First-principles data

According to r²SCAN, W$_3$Mo$_5$ in Amm2 has an interband contribution to ε$_2$ at 3 eV of 24 and an interband contribution to ε$_2$ at 5 eV of 26.
At the r²SCAN level, CaAs$_2$P in P$\bar{1}$ shows a shear modulus of elasticity of 27 GPa and a tensile modulus of 68 GPa.
According to r²SCAN, InV$_3$O$_9$ in C2/c has a B/G ratio of 1.55, a v$_l$ of 4.40 km/s, a transverse sound velocity of 2.59 km/s, an average speed of sound of 2.87 km/s, a Debye temperature T$_D$ of 334 K and a minimum lattice thermal conductivity of 0.82 W m⁻¹ K⁻¹.
At the r2SCAN with HSE06 band edges level, a $\mathrm{N_{O}}$ center in Ba$_2$SrSeO$_6$ in Fm$\bar{3}$m shows a PL band width W(300 K) for hole capture by the -1 state of 0.60 eV.
At the r²SCAN level, Y$_4$Pt$_3$Ag in Pm shows a single-crystal elastic constant C46 of 2.7 GPa.
At the r²SCAN level, Mg$_2$NbPt$_3$Bi$_3$ in Cc shows a bare plasma frequency ω$_{pl}$ of 0.42 eV, a √⟨v_F²⟩ of 1.75 ×10⁵ m/s, a ρλ of 554 ×10⁻¹⁶ Ω m², a min. plasma freq. of 0.34 eV, a max. plasma freq. of 0.48 eV and a ρλ product along the best axis of 458 ×10⁻¹⁶ Ω m².
According to PBEsol, In$_2$AlGaB$_2$Sb$_6$ in P1 has a lowest optical-branch frequency at the BZ center (negative for an imaginary mode) of 40.51 cm-1.
In the lab, TaCl3 (Fd-3m) shows a volume of 41.17 Å³/atom (diffraction). According to rVV10, TaCl$_3$ (tantalum trichloride) in C2/m has a volume per atom of 23 Å³/atom.
At the r2SCAN+rVV10 level, KTe$_2$I$_8$ in C2/m shows a d$_{NN}$(Te–I) of 2.80 Å and a d$_{NN}$(K–I) of 3.86 Å.
At the r2SCAN+U level, KMnPO3F3 in P21/c shows a mean phonon frequency ⟨ω⟩ for K atoms of 120 cm-1, a mean phonon frequency ⟨ω⟩ for Mn atoms of 290 cm-1, a mean phonon frequency ⟨ω⟩ for P atoms of 640 cm-1, a mean phonon frequency ⟨ω⟩ for O atoms of 513 cm-1 and a mean phonon frequency ⟨ω⟩ for F atoms of 312 cm-1.
At the r²SCAN level, RbBe$_4$As$_3$ in P4/mmm (with the lattice vectors of CsBe$_4$As$_3$) shows an electron band mass of 0.39 m0.
According to r2SCAN+rVV10, KLiSeCl$_6$ in P312 has an energy above hull (E$_{hull}$) of 51 meV atom⁻¹, a cohesive energy E$_c$ of 2.71 eV per atom and a crystal density of 2.34 g cm⁻³.